Task: estimate the r²SCAN+rVV10 result for SrTa₂Cl₁₂ (P4̄).
Answer: total magnetic moment per atom 0.00 μB/atom

Q: What does HSE06 give for CuGaS2 (Pmc21) (no spin)?
A: The formation energy is -0.72 eV atom⁻¹.

Q: What does PBE give for double perovskite La₂CoTiO₆?
A: The total magnetic moment per atom is 0.00 μB/atom.

Task: estimate the WC result for the (110) surface of rock-salt CsCl (Fm-3m) (22.5 Å film).
Answer: surface energy per unit area 0.23 J/m^2

Q: What does r²SCAN, from the optical spectrum give for MgRuGe (P4/nmm)?
A: The Drude plasma energy ħω_p is 2.91 eV.

Q: What does SevenNet-l3i5 (machine-learned potential) give for GaAuPdSn (P3m1)?
A: The softest optical mode frequency at q = 0 (negative if unstable) is 59.45 cm^-1.

Task: estimate the r²SCAN result for LuFeGa₅ (P4/mmm) (treated as non-magnetic).
Answer: density 8.35 g/cc, cohesive energy (E_coh) 3.64 eV atom⁻¹ and DOS at EF 0.424 per eV per atom

Task: estimate the PBEsol result for half-Heusler TaFeSb.
Answer: density 11.66 g/cc, average nearest-neighbor distance 2.550 Å, length of lattice vector a 5.888 Å and mean distance between the tantalum site and the 4 closest atoms 2.550 Å
Experimentally, it has a = 5.938 Å (cubic half-Heusler, ceramic, powder XRD).

Q: What does r²SCAN give for Li₅Ni₃O₈ (Cm)?
A: The density is 4.45 g/cc, the energy above the lowest-energy combination of other phases is 34 meV atom⁻¹ and the cohesive energy (E_coh) is 4.40 eV atom⁻¹.

Q: What does r²SCAN give for YMg₂In (P4/mmm)?
A: The volume per atom is 24.3 Å3/atom.

Task: estimate the PET-OMAD-S (machine-learned potential) result for zinc-blende ZnS (F-43m).
Answer: polycrystalline longitudinal sound velocity 5.346 km/s, transverse wave speed cT in a polycrystalline solid 2.820 km/s and elastic Debye temperature θD 350.3 K
In the lab, it shows a longitudinal speed of sound of 5.51 km/s (β), a transverse speed of sound of 2.56 km/s (sphalerite) and a Debye temperature of 310 K (sphalerite).

Q: What does PBE give for V3NiN (Cmcm)?
A: The formation energy is -0.60 eV atom⁻¹.

Q: What does PET-OMAD-S (machine-learned potential) give for CdHgSe2 (R3m)?
A: The isotropic shear modulus μ (Hill approximation) is 14.58 GPa, the Young's modulus (Voigt–Reuss–Hill average) is 39.93 GPa, the elastic constant C11 is 75.74 GPa, the elastic constant C12 is 41.02 GPa, the elastic constant C13 is 36.07 GPa and the elastic constant C33 is 79.36 GPa.

Task: estimate the r²SCAN+rVV10, averaged at 300 K result for As₄S (Pmma).
Answer: average hole effective mass 0.44 m_0

Q: What does at 0 K, r²SCAN+rVV10 give for K₂AuNbO₄ (Amm2)?
A: The largest clamped electro-optic coefficient is 62.38 pm/V, the largest n³r at constant strain is 564.8 pm/V and the n³r^S/ε in the optimum orientation (ε ∥ applied field) is 10.63 pm/V.

Task: estimate the vdW-DF3-opt2 result for HgNb₂Te₄ (P3m1).
Answer: interlayer sliding barrier 4.32 meV/Å² and energy barrier for interlayer sliding at the more resistant gap if two exist 4.32 meV/Å²

Task: estimate the LDA result for Ti₃BPb (Pm3̄m) (same cell size and shape as Sc₃BPb).
Answer: density of states within about 0.2 eV of the Fermi energy 1.009 states/eV per atom and highest spin moment of any atom 0.000 Bohr magnetons

Q: What does optB88-vdW give for wurtzite AgBr (P6₃mc)?
A: The volume per atom is 31.3 Å3/atom.
As measured, AgBr (Fm-3m) has a volume of 24.04 Å³/atom (diffraction).

Q: What does HSE06 give for PbSn(AsO₄)₂ (C2/m)?
A: The calculated smallest direct gap is 4.76 eV.

Q: What does r²SCAN+U give for MgMo₂O₇ (R3̄)?
A: The calculated band gap is 4.36 eV.

Q: What does r²SCAN+U give for PbSb2O6-type MnSb₂O₆?
A: The largest atomic magnetic moment is 4.37 Bohr magnetons, the μ0M is 0.00 T and the energy advantage of parallel spin alignment over the best alternative arrangement is -4 meV per magnetic atom.
In experiments on MnSb2O6 (P-31m), the saturation moment per atom is 0.5444 μB (powder, in a saturating field, 2.4 K, pulsed-field magnetisation up to 25 T). In experiments on MnSb2O6 (P321), the ordered moment is 4.12 μB (for Mn, 6 K, neutron powder diffraction).

Q: What does PBEsol give for GaAs: GaAs with 1 Te added and 3 As removed, in charge state −1, structure c904b8?
A: The E − E_initial is -0.47 eV.

Task: estimate the PBEsol result for AlZrC₂ (R3̄m).
Answer: softest optical mode frequency at q = 0 (negative if unstable) 192.0 cm^-1, ρab (phonon-limited, 300 K) 18.06 μΩ·cm, ρph(300 K) along c 22.19 μΩ·cm, electron-phonon coupling constant λ 0.621 and electron mean free path (EMFP) at 300 K 4.657 nm

Q: What does r²SCAN give for Y₆OsCd₂ (Immm)?
A: The largest atomic magnetic moment is 0.06 Bohr magnetons, the μ0M is 0.03 T, the Fermi-level spin polarization magnitude is 9 % and the energy advantage of parallel spin alignment over the best alternative arrangement is 1 meV per magnetic atom.